{"formula": "Sr₁₆Hf₁₅PoO₄₈", "sg": "P-1", "xc": "r2SCAN0", "density [g/cc]": 7.71, "energy relative to the most stable decomposition products [meV atom⁻¹]": 8}
{"formula": "BaCe2MnS5", "sg": "I4/mcm", "xc": "DFT-r2SCAN", "μ0M [T]": 0.11}
{"formula": "Au₃SnP₇", "sg": "P2₁/m", "case": "at a temperature of 300 K", "xc": "DFT-r2SCAN", "phononic part of the thermal conductivity for heat flow along the crystallographic a axis [W m-1 K-1]": 1.6, "κ_lat (b axis) [W m-1 K-1]": 1.4, "κ_lat (c axis) [W m-1 K-1]": 1.5}
{"formula": "Ba₂AgCo₃F₁₂", "sg": "C2/m", "xc": "r2SCAN+U", "C44 [GPa]": 13.9, "C55 [GPa]": 25.4, "C66 [GPa]": 28.4, "C15 [GPa]": -5.7, "C25 [GPa]": 1.1, "C35 [GPa]": 6.2}
{"formula": "MgAg2SiS4", "sg": "I-42m", "xc": "DFT-PBEsol", "G_VRH [GPa]": 18.05, "modulus of elasticity (Hill average) [GPa]": 49.74, "C11 [GPa]": 84.09, "C12 [GPa]": 61.38, "C13 [GPa]": 59.28}
{"formula": "Cu3Ti-type Cu₃Sn", "experiment": "bulk modulus = 113.8 GPa (ultrasonic pulse-echo)", "xc": "DFT-r2SCAN", "bulk modulus B [GPa]": 124}
{"formula": "β-MoTe₂", "case": "paired Mo-on-Te and Te-on-Mo antisites, charge: 0", "xc": "r2SCAN+rVV10", "site-exchange energy for two neighboring atoms [eV]": 4.51}
{"formula": "PrAu2In4", "sg": "Pnma", "xc": "DFT-r2SCAN", "reflectivity at 450 nm [%]": 66, "reflectivity at 550 nm [%]": 63, "reflectivity at 633 nm [%]": 62, "reflectivity at 650 nm [%]": 62}
{"formula": "LiZn (100) (Fd-3m) on a PbS (100) (Fm-3m) substrate", "xc": "r2SCAN+rVV10", "remark": "this method failed a lab check: work of separation", "W_sep [J m⁻²]": 0.98}
{"formula": "Dy₂ZnS₄", "sg": "Pnma", "case": "V_Dy, Wyckoff position 4c at (0.23, 0.25, 0.49), growth conditions giving the defect its lowest formation energy", "xc": "r2SCAN with HSE06 band edges", "defect formation energy at the valence band maximum (q = +3) [eV]": 1.56, "defect formation energy at the valence band maximum (q = +1) [eV]": 2.18, "defect formation energy at the valence band maximum (q = 0) [eV]": 3.66, "defect formation energy at the valence band maximum (q = -1) [eV]": 4.76, "defect formation energy at the valence band maximum (q = -2) [eV]": 5.62, "defect formation energy at the valence band maximum (q = -3) [eV]": 7.00}
{"formula": "Ni(N₂H₅)₂(SO₄)₂", "sg": "P-1", "xc": "DFT-HSE06", "magnitude of the largest Ni magnetic moment within atomic spheres [μB]": 1.73}
{"formula": "Hf₂ZrTaN₄", "sg": "P3m1", "xc": "MACE-MPA-0 (machine-learned potential)", "wavenumber of the lowest-lying optical phonon at the Brillouin zone centre (negative if imaginary) [cm-1]": 86.52}
{"formula": "Fe₂Ni₈Ge", "sg": "C2/m", "xc": "DFT-r2SCAN", "iron site moment [μB]": 3.08}
{"formula": "Ta₇Al", "sg": "Cmmm", "xc": "PET-OMat-S (machine-learned potential)", "remark": "without LO-TO splitting", "highest Γ-point phonon frequency [cm-1]": 295}
{"formula": "Ca₂Pd₃O₈", "sg": "C2/m", "xc": "DFT-r2SCAN", "average on-site IFC (Ca) [N/m]": 132, "average on-site IFC (Pd) [N/m]": 591, "average on-site IFC (O) [N/m]": 218}
{"formula": "Ca₅Bi₂Te₂S₆", "sg": "P-3m1", "xc": "r2SCAN+rVV10", "magnetization M [Bohr magnetons per atom]": 0.00}
{"formula": "La₂Mn₃FeSi₄", "sg": "P-4m2", "xc": "DFT-r2SCAN", "d ln M/d ln V": 1.15, "bulk modulus of elasticity [GPa]": 90.3}
{"formula": "Li₂Ba₂TcO₆", "sg": "R-3m", "xc": "DFT-r2SCAN", "μ0M [T]": 0.081, "spin polarisation P(EF) [%]": 100}
{"formula": "Ca₂SF₂", "sg": "P-3m1", "xc": "r2SCAN+rVV10", "bulk modulus B [GPa]": 75}
{"formula": "BaGeO₃", "sg": "P-1", "xc": "DFT-r2SCAN", "atomic volume [Å3/atom]": 17.3}
{"formula": "Ni2RhSe2", "sg": "P-1", "xc": "DFT-r2SCAN", "volume-normalized absorption cross section of a small nanosphere in water (400–700 nm) [μm²/μm³]": 20, "volume-normalized absorption cross section of a small nanosphere in water (700–1350 nm) [μm²/μm³]": 4.2}
{"formula": "SmCuCd", "sg": "P-62m", "xc": "DFT-r2SCAN", "reflectivity at 450 nm [%]": 52, "reflectivity at 550 nm [%]": 58, "reflectivity at 633 nm [%]": 51, "reflectivity at 650 nm [%]": 50}
{"formula": "Ba₂IrCu", "sg": "Amm2", "xc": "DFT-r2SCAN", "imaginary part of the dielectric constant due to interband transitions at 3 eV": 9.3, "imaginary part of the dielectric constant due to interband transitions at 5 eV": 5.1}
{"formula": "Ag2HgCl2Br2", "sg": "C2", "xc": "DFT-PBEsol", "ΔEf [eV per atom]": -0.49}
{"formula": "BaHo2S4", "sg": "Pnma", "experiment": "density = 5.5 g/cm³ (CaFe2O4 type, X-ray density)", "xc": "r2SCAN+rVV10", "remark": "4f levels left out", "E_hull [meV atom⁻¹]": 0.0, "density [g/cc]": 5.63}
{"formula": "Fe4Ge3O12", "sg": "P1", "xc": "r2SCAN+U", "maximum magnetic moment on an individual atom [μB]": 3.87, "μ0M [T]": 0.00, "energy of the lowest non-ferromagnetic order relative to the ferromagnetic state [meV per magnetic atom]": -140}
{"formula": "Ta₆NbRu₅", "sg": "Immm", "xc": "DFT-r2SCAN", "unscreened Drude ħω_p [eV]": 3.81, "smallest principal value of unscreened ħω_p [eV]": 3.25, "ħω of the lowest plasmon [eV]": 16.17, "opaque-surface solar absorptance α_sol [%]": 40, "luminous transmittance T_lum for a 10 nm thin film [%]": 15, "hyperbolic spectral bandwidth Δ(ħω) [eV]": 0.00}
{"formula": "Ca₂TiO(PO₄)₂", "sg": "Cc", "xc": "DFT-r2SCAN", "remark": "signs depend on the cell's orientation", "d31 [pC/N]": 2.1, "d32 [pC/N]": 3.5, "d33 [pC/N]": -16.6, "d35 [pC/N]": 0.7}
{"formula": "Tl₄HgBr₆", "sg": "P4/mnc", "xc": "r2SCAN+rVV10", "electric field gradient (EFG) Vzz at thallium nuclei [×10²¹ V/m²]": 4.67}
{"formula": "TlLaCdBr₆", "sg": "P-31c", "xc": "r2SCAN+rVV10", "electric field gradient (EFG) Vzz at thallium nuclei [×10²¹ V/m²]": 0.48, "Tl quadrupolar asymmetry parameter ηQ": 0.00, "electric field gradient (EFG) Vzz at lanthanum nuclei [×10²¹ V/m²]": 1.72, "La quadrupolar asymmetry parameter ηQ": 0.00, "modulus of the lanthanum nuclear quadrupole coupling e²Qq/h [MHz]": 8.58, "highest-frequency La NQR line [MHz]": 1.84}
{"formula": "Sm₂Pt₂O₇ pyrochlore", "case": "temperature: 300", "xc": "Boltzmann equation in r2SCAN", "r2SCAN direction-averaged lattice thermal conductivity κL at 300 K [W m-1 K-1]": 16.3, "minimum over directions of the lattice thermal conductivity κl at 300 K from r2SCAN Boltzmann transport [W m-1 K-1]": 16.31, "κL,max/κL,min at 300 K (r2SCAN, BTE)": 1.00, "mean phonon Γ/ω at 300 K (r2SCAN BTE) [%]": 1.40, "relative coherence contribution to the lattice thermal conductivity at 300 K (BTE, r2SCAN) [%]": 2.00}
{"formula": "hafnon (HfSiO₄)", "case": "Alᵢ", "xc": "r2SCAN with HSE06 band edges", "emission linewidth at 300 K for hole capture by the 0 charge state [eV]": 0.69}